Simulation summary

[DFT (LDA)] tetragonal Zn₂NaKP₂ [P4mm]: elastic constant C33 = 41.66 GPa, elastic constant C44 = 18.48 GPa, Poisson's ratio (Hill average) = 0.250, longitudinal speed of sound in a polycrystal = 4.453 km/s, transverse speed of sound in a polycrystal = 2.571 km/s, elastic Debye temperature = 314.8 K
[DFT-PBE] NdScO3 [Pnma]: elastic constant C33 = 273 GPa, elastic constant C44 = 82.3 GPa, elastic constant C66 = 97.9 GPa
[AM05] 3C-carborundum [F4̄3m]: elastic constant C33 = 389 GPa, elastic constant C44 = 244 GPa, elastic constant C66 = 244 GPa [lab value: C44 256 GPa (β, single crystal, 298 K)]
[AM05] C54 TiSi2 [Fddd]: elastic constant C33 = 436 GPa, elastic constant C44 = 73.9 GPa, elastic constant C66 = 128 GPa
[r²SCANh] Ca3Ga3TaSi2O14 [P321]: elastic constant C33 = 235 GPa, elastic constant C44 = 34.2 GPa, elastic constant C66 = 42.5 GPa [lab value: C33 225.1 GPa (impedance and pulse-echo), C44 41.5 GPa (impedance and pulse-echo), C66 38.3 GPa (4.2 K, ultrasonic pulse-echo)]
[r²SCAN+rVV10] η-TiNi3 [P63/mmc]: elastic constant C33 = 414 GPa, elastic constant C44 = 95.4 GPa, elastic constant C66 = 114 GPa
[DFT-PBEsol] tetragonal Ru₂YLaSi₂ [P4mm]: elastic constant C33 = 105.6 GPa, elastic constant C44 = 32.64 GPa, Drude plasma energy (mean over directions) = 2.903 eV, Drude plasma energy (in the basal plane) = 2.623 eV, Drude plasma energy (along c) = 3.396 eV, resistivity times mean free path, ρλ (mean over directions) = 18.03 10⁻¹⁶ Ω m²
[hybrid DFT (HSE06)] trigonal In₂Ga₂As₃Sb [P3m1]: elastic constant C33 = 127.1 GPa, elastic constant C44 = 27.86 GPa, Poisson's ratio (Hill average) = 0.261, Vickers hardness (empirical estimate) = 5.035 GPa, longitudinal speed of sound in a polycrystal = 4.349 km/s, transverse speed of sound in a polycrystal = 2.472 km/s
[rVV10] trigonal TiHf₂Se₄Te₂ [P3m1]: elastic constant C33 = 42.88 GPa, elastic constant C44 = 11.16 GPa, Poisson's ratio (Hill average) = 0.243
[HSE12s] LaAgMgGa4 [P4/mmm]: elastic constant C33 = 145.5 GPa, elastic constant C44 = 39.06 GPa, Poisson's ratio (Hill average) = 0.243, longitudinal speed of sound in a polycrystal = 4.278 km/s, transverse speed of sound in a polycrystal = 2.493 km/s, elastic Debye temperature = 295.8 K
[AM05] hexagonal AlCsSi [P6̄m2]: elastic constant C33 = 52.24 GPa, elastic constant C44 = 11.95 GPa, Poisson's ratio (Hill average) = 0.228, longitudinal speed of sound in a polycrystal = 4.322 km/s, transverse speed of sound in a polycrystal = 2.566 km/s, elastic Debye temperature = 266.1 K
[DFT-PBEsol] tetragonal TaSiP [P4/nmm]: elastic constant C33 = 432.8 GPa, elastic constant C44 = 79.85 GPa, Drude plasma energy (mean over directions) = 2.672 eV, Drude plasma energy (in the basal plane) = 2.575 eV, Drude plasma energy (along c) = 2.857 eV, resistivity times mean free path, ρλ (mean over directions) = 33.04 10⁻¹⁶ Ω m²
[DFT-PBE] skutterudite rhodium triantimonide: elastic constant C33 = 172 GPa, elastic constant C44 = 45.6 GPa, elastic constant C66 = 45.6 GPa
[rev-vdW-DF2] β-sulfate of potash: elastic constant C33 = 60.9 GPa, elastic constant C44 = 13.3 GPa, elastic constant C66 = 20.7 GPa
[revPBE+D3] marcasite-type iron diselenide [Pnnm]: elastic constant C33 = 259 GPa, elastic constant C44 = 76.8 GPa, elastic constant C66 = 132 GPa